Values from experiment

CdCl2 (R-3m, hexagonal axes, 9 atoms per cell) | measured | volume of the conventional unit cell 223.9 Å³, or 24.88 Å³ per atom